Computed values

At the r2SCAN+rVV10 level, MoO3-II (P21/m) (+0.75% uniaxial strain along [001]) shows a cell volume per atom of 12.4 Å³/atom. In experiments on unstrained MoO3 (Pnma), the volume is 12.69 Å³/atom (diffraction).
At the r2SCAN+rVV10 level, β-Mg3As2 (P-3m1) shows a cell volume per atom of 21.0 Å³/atom. Experiment gives Mg3As2 (Pn-3m) a volume of 22.70 Å³/atom (diffraction).
At the r2SCAN+rVV10 level, RbGeBr2F (P21/m) shows a cell volume per atom of 33.0 Å³/atom.
According to r2SCAN+rVV10, Ba2SiSe5 (Cm) has a cell volume per atom of 30.3 Å³/atom.